Simulation summary

1. CrS [P63/mmc]: r2SCAN meta-GGA magnetic moment 0.0 μB/atom
2. Nb₂TiN₃ [P-6m2]: PET-OMAD-S (machine-learned potential) elastic constant C44 147.2 GPa, Poisson's ratio (Hill average) 0.244, longitudinal speed of sound in a polycrystal 8.330 km/s, transverse speed of sound in a polycrystal 4.847 km/s, elastic Debye temperature 736.1 K
3. HgTl₂S₂ [C2/m]: r2SCAN+rVV10 volume 28 Å³/atom
4. NbTaC₂ [P4/mmm]: DFT-LDA formation energy -0.7 eV/atom
5. Pb₂NbTi₃C₂ [P3m1]: r2SCAN meta-GGA volume 16 Å³/atom
6. MgLi₂GeS₄ [Pmn2₁]: HSE06 hybrid DFT calculated least direct gap 3.91 eV
7. Pb₇TaSe₂ [P3m1]: r2SCAN+rVV10 volume 28 Å³/atom
8. Eu2MgPBr3 [P-3m1]: the Hubbard-I limit (on PBEsol, with multiplets scaled to measurement) f ion's valence in the Hubbard-I limit 2
9. cristobalite-type BPO₄, (100) biaxial strain, ε = +3%: GGA-PBEsol lowest optical phonon at the zone centre (negative if imaginary) 198.8 cm⁻¹, mean lattice thermal conductivity at 300 K 38.75 W/(m K), lattice thermal conductivity across the c axis at 300 K 39.61 W/(m K), lattice thermal conductivity along the c axis at 300 K 37.04 W/(m K), mean lattice thermal conductivity at 300 K with a single isotope of each element 38.91 W/(m K)
10. orthorhombic CoGdO₃: r2SCAN meta-GGA bulk modulus 197 GPa
11. Al₂AgTi [P4/mmm]: r2SCAN meta-GGA volume 16 Å³/atom
12. Li2CuP [P63/mmc]: PET-OMAD-S (machine-learned potential) volume 13 Å³/atom [experiment: volume = 13.67 Å³/atom (150 K, diffraction)]
13. TiZrBa₂S₆ [I4/m]: r2SCAN meta-GGA electronic permittivity 11.47
14. CrLiNa₂F₆ [Fm-3m]: PBEsol, harmonic lowest optical phonon at Γ (negative if imaginary) by PBEsol -119 cm⁻¹, highest phonon at Γ without the LO shift by PBEsol 586 cm⁻¹, lowest phonon among the waves that double the cell (negative if imaginary) by PBEsol -118 cm⁻¹, most imaginary phonon (negative, or 0 if there is none) by PBEsol -119 cm⁻¹, top of the phonon spectrum by PBEsol 644 cm⁻¹
15. PbTl₆I₁₀ [P-31c]: HSE06 hybrid DFT calculated least direct gap 1.84 eV
16. NbYRa₂O₆ [Fm-3m]: r2SCAN meta-GGA magnetic moment 0.0 μB/atom
17. Ta4MoTe2 [I4/mmm]: r2SCAN+rVV10 width of the hyperbolic range of photon energy 0.00 eV, chroma C* 3, lightness L* 78, redness a* -1, yellowness b* 3, least plasma energy over polarisations 1.34 eV
18. Cu₂CaO₂ [I4₁/amd]: HSE06 hybrid DFT magnetic moment 0.0 μB/atom
19. (101)-oriented Zr₂Si surface [I4/mcm], d_slab = 6.2 Å: GGA-PBEsol calculated band gap 0.0 eV [experiment: bulk Zr2Si (tetragonal, I4/mcm): band gap = 0 eV (metallic, no gap)]
20. Rh₄MgY [P6₃mc]: GGA-PBEsol formation energy -0.5 eV/atom
21. rhombohedral BiAlO3 [R3c]: at 0 K, r2SCAN largest clamped Pockels coefficient r 21.15 pm/V, clamped n³r in the best direction 265.6 pm/V, largest clamped n³r over the permittivity along the field 6.42 pm/V
22. Y₂SrTe₂Br₄ [C2/m]: r2SCAN meta-GGA volume 38 Å³/atom
23. Cu2BeAl [Fm-3m]: r2SCAN meta-GGA least plasma energy over polarisations 8.35 eV, share of sunlight that a flat surface absorbs 31 %, plasmonic quality −ε1/ε2 at 800 nm 5.84, reflectance at 800 nm 92 %, transmittance of daylight through a film 10 nm thick 34 %
24. GdFeO3-type MnBiO₃: r2SCAN+U volume 12 Å³/atom
25. brucite MgH2O2 [P-3m1], +3% biaxial strain in the (0001) plane, other dimensions held: HSE06@PBE calculated band gap 6.1 eV
26. Au₂HgS₂ [P4₁2₁2]: r2SCAN+rVV10 volume 23 Å³/atom
27. AlCoGdLaO₆ [Pc]: r2SCAN+U magnetic moment 0.0 μB/atom
28. Al₂SeS [R3m]: PET-OMAD-S+D3(BJ) (machine-learned potential) volume 22 Å³/atom
29. AlK₂HF₄ [P4/mmm]: HSE06 hybrid DFT calculated least direct gap 8.05 eV
30. MnF₂ [I4₁/amd]: r2SCAN+U+rVV10 calculated least direct gap 3.64 eV [experiment: MnF2 (rutile, P42/mnm): band gap = 9.0 eV]
31. GaSeI [Pmn2₁]: a calculation of effective masses (r2SCAN on HSE06+D3's structure, without spin-orbit coupling) mean hole mass 0.74 mₑ, density-of-states mass of the electrons 0.30 mₑ, electron mass in the lightest direction 0.19 mₑ, electron mass in the heaviest direction 0.48 mₑ, electrons' distance to the next band at their edge 0.49 eV, density-of-states mass of the holes 1.40 mₑ
32. In₂Ag₄Sm [I4/mmm]: r2SCAN meta-GGA density 9.31 g/cm³, energy above competing phases 58 meV/atom, states at Fermi level 0.34 per eV per atom